First-principles data

NiV2O6 (nickel metavanadate) in #15, (1 1 0) slab, O (out of VO2) termination above VO (out of VO2) and O, from the bulk band edges; HSE06 hybrid DFT; surface electron affinity χ: 5.60 eV
YNi4Sn6 in #121; r2SCAN meta-GGA; E_f: -0.24 eV atom⁻¹
V5Si in #65, at 1.5 GPa; r2SCAN meta-GGA; lowest optical-branch frequency at the BZ center (negative for an imaginary mode): 146.2 1/cm
HoAgTe2 in #113; r²SCAN+rVV10 (remark: 4f levels left out); calculated E_gap: 1.04 eV
RbIn2PaBr8 in #10; r²SCAN+rVV10; minimum Pa–Br interatomic distance: 2.68 Å; minimum In–Br interatomic distance: 2.95 Å; minimum Rb–Br interatomic distance: 3.44 Å
FeCo14Ir in #38; r2SCAN meta-GGA; DOS at the Fermi level (SOC included): 0.66 per eV per atom; cohesive energy including spin-orbit coupling: 4.72 eV atom⁻¹
Zr2Ni2Sn in Cmmm; r2SCAN meta-GGA; d_max from Ni to its first coordination shell: 2.705 Å
AgIr2O6 in #162; r2SCAN meta-GGA; silver electric field gradient (V_zz): 4.00 ×10²¹ V/m²; oxygen electric field gradient (V_zz): -7.44 ×10²¹ V/m²; (V_xx − V_yy)/V_zz at the O site: 0.16; O quadrupolar coupling constant C_Q (absolute value): 4.61 MHz; highest-frequency O NQR line: 1.37 MHz
zinc blende cadmium sulfide; r²SCANh; E_f: -0.84 eV atom⁻¹ [measured: formation enthalpy = -0.7651 eV/atom (powder, 298 K, oxide melt drop solution calorimetry)]
CsSmSiS4 in P212121, #19, substitutional Co on the Sm site, growth conditions giving the lowest defect formation energy; r²SCAN+rVV10 with HSE06 band edges; charge-state +2 formation energy (E_F at the VB maximum): 0.12 eV; charge-state +1 formation energy (E_F at the VB maximum): 1.15 eV; charge-state 0 formation energy (E_F at the VB maximum): 1.59 eV; charge-state -1 formation energy (E_F at the VB maximum): 3.16 eV; charge-state -2 formation energy (E_F at the VB maximum): 6.33 eV
LaInSe3 in #160; SG4; electron effective mass m*: 0.21 m_0
Mn(H2PO2)2 in R-3; r2SCAN meta-GGA; F_vib including zero-point energy at 50 K: 143 meV atom⁻¹; F_vib including zero-point energy at 100 K: 140 meV atom⁻¹; F_vib including zero-point energy at 200 K: 130 meV atom⁻¹; F_vib including zero-point energy at 298 K: 115 meV atom⁻¹; F_vib including zero-point energy at 600 K: 41 meV atom⁻¹; F_vib including zero-point energy at 1000 K: -100 meV atom⁻¹
Cd2ZnSe3 in #44; r²SCAN+rVV10 and r²SCAN; 44 component of the elastic stiffness tensor in Voigt notation: 26.5 GPa; 55 component of the elastic stiffness tensor in Voigt notation: 26.0 GPa; 66 component of the elastic stiffness tensor in Voigt notation: 10.2 GPa
ZrTiW4Mo6 in #12, on the lattice of ZrTiV4Mo6; DFT (PBEsol); lowest optical-branch frequency at the BZ center (negative for an imaginary mode): 132.3 1/cm
AgInTeS4 in Imma; r2SCAN meta-GGA; silver electric field gradient (V_zz): -2.31 ×10²¹ V/m²; (V_xx − V_yy)/V_zz at the Ag site: 0.98; indium electric field gradient (V_zz): 4.55 ×10²¹ V/m²; (V_xx − V_yy)/V_zz at the In site: 0.52; In quadrupolar coupling constant C_Q (absolute value): 84.9 MHz; highest-frequency In NQR line: 13.8 MHz
L12 VCo3, point defect Zn_V, 1 in 8; DFT-LDA; N(E) within ~0.4 eV of E_F: 1.192 states/eV per atom
Ti3Ni12Ga in #187; r2SCAN meta-GGA; mass density: 8.43 g/cm3; E_hull (compound itself excluded from the hull): 10 meV atom⁻¹; cohesive energy of the solid: 4.96 eV atom⁻¹; DOS at the Fermi level: 0.52 per eV per atom
Na3TaSSe3 in #160; HLE16 (remark: doubtful); harmonic average of the effective mass of holes over crystal directions: 6.523 m_0
LaRu3B2 in P6/mmm; r2SCAN meta-GGA; lanthanum electric field gradient (V_zz): 36.9 ×10²¹ V/m²; (V_xx − V_yy)/V_zz at the La site: 0.00; La quadrupolar coupling constant C_Q (absolute value): 184 MHz; highest-frequency La NQR line: 39.4 MHz; ruthenium electric field gradient (V_zz): 7.69 ×10²¹ V/m²; (V_xx − V_yy)/V_zz at the Ru site: 0.77
NaInO2 (sodium indate) in #166; r2SCAN meta-GGA; E_f: -1.88 eV atom⁻¹
cubic AlAs(110)/orthorhombic BaMgF4(010); r²SCAN+rVV10; W_sep: 0.92 J m-2; minimum distance across the interface d_min: 1.89 Å; interface dipole Δ: 1.77 eV
MgCuSSe in #160; DFT (PBEsol); average volume per atom: 21.1 A^3/atom
Rb2Ca(CO3)2 in #166; r2SCAN meta-GGA; average net Bader charge per Rb atom: 0.87 e; average net Bader charge per Ca atom: 1.66 e; average net Bader charge per C atom: 2.35 e; average net Bader charge per O atom: -1.35 e
Sc3RuGa2AlZn2 in #38; SG4; calculated E_gap: 0.00 eV